According to PET-OMAD-S (machine-learned potential), half-Heusler MgNiSb has a bulk modulus K of 88 GPa.
At the PET-OMAD-S (machine-learned potential) level, Mg4TeSe3 (Cm) shows a bulk modulus K of 43 GPa.
At the r2SCAN+rVV10 level, YThBi (P4/nmm) shows a bulk modulus K of 74 GPa.
At the GGA-PBEsol level, zinc-blende InAs shows a bulk modulus K of 56 GPa. Measurements on it find a bulk modulus of 58 GPa (300 K).
At the GGA-PBE level, antifluorite Li2O shows a bulk modulus K of 81 GPa. Measurements on it find a bulk modulus of 90 GPa (anti-fluorite).
At the WC level, HfNiGe (F-43m, No. 216) shows a bulk modulus K of 158 GPa.
According to GGA-PBEsol, WMoRhAl5 (P4/mmm, No. 123) has a bulk modulus K of 167 GPa.
According to GGA-PBEsol, YLuPt2Sb2 (P-4m2, No. 115) has a bulk modulus K of 113 GPa.
At the GGA-PBEsol level, delafossite YCuO2 (R-3m) (remark: doubtful: it relaxed to a cell whose proportions differ from the given one's by over 8%) shows a bulk modulus K of 129 GPa.
At the r2SCAN meta-GGA level, MoH2 (Fm-3m, No. 225) shows a bulk modulus K of 219 GPa.
According to GGA-PBEsol, GeC (R-3m, No. 166) (uniaxial strain ∥ [0001]: -1.2%) has a bulk modulus K of 172 GPa.
At the r2SCAN+rVV10 level, AgBiTe2 (P212121) shows a bulk modulus K of 40 GPa.
At the r2SCAN meta-GGA level, La3Sb2As (P-3m1) shows a bulk modulus K of 59 GPa.
At the PET-OMAD-S (machine-learned potential) level, rock-salt HfN (Fm-3m, No. 225) (external pressure of 3 GPa) shows a bulk modulus K of 264 GPa. As measured, HfN (Fm-3m) at ambient pressure has a bulk modulus of 260 GPa.
According to PET-OMAD-S (machine-learned potential), NbWSi4 (P4/mmm) has a bulk modulus K of 185 GPa.
At the PET-OMat-S (machine-learned potential) level, B2 ScRh (Pm-3m, No. 221) shows a bulk modulus K of 135 GPa.
At the r2SCAN meta-GGA level, PdAuSb4 (P2/m, No. 10) shows a bulk modulus K of 86 GPa.
According to r2SCAN+rVV10, BaU2O7 (I41/amd, No. 141) has a bulk modulus K of 87 GPa.
At the PET-OMAD-S (machine-learned potential) level, wurtzite BP (P63mc) (at 8 GPa) shows a bulk modulus K of 192 GPa. In experiments on BP (F-43m) at ambient pressure, the bulk modulus is 173 GPa.
At the GGA-PBE level, Hf2RhPd2Si2 (Pbam) shows a bulk modulus K of 177 GPa.
According to GGA-PBEsol, rock-salt CaO (Fm-3m, No. 225) has a bulk modulus K of 116 GPa. Experiment gives it a bulk modulus of 111 GPa (300 K).
At the PET-OMAD-S (machine-learned potential) level, CaCN2 (R-3m, No. 166) shows a bulk modulus K of 71 GPa.
At the DFT-LDA level, ScCuSn (F-43m) shows a bulk modulus K of 106 GPa.
According to GGA-PBEsol, beta-HGaO2 (Pmn21, No. 31) has a bulk modulus K of 161 GPa.